The measured first ionisation energy of vanadium is 6.75 eV. The first ionisation energy of chromium is 6.77 eV. The element manganese has a first ionisation energy of 7.43 eV. What is the first ionisation energy of iron? It is 7.90 eV. In the gas phase, cobalt has a first ionisation energy of 7.88 eV as a free atom. The first ionisation energy of the nickel atom is 7.64 eV. The element copper has a first ionisation energy of 7.73 eV. Tables give the first ionisation energy of zinc as 9.39 eV. What is the first ionisation energy of gallium? It is 6.00 eV. In the gas phase, germanium has a first ionisation energy of 7.90 eV as a free atom.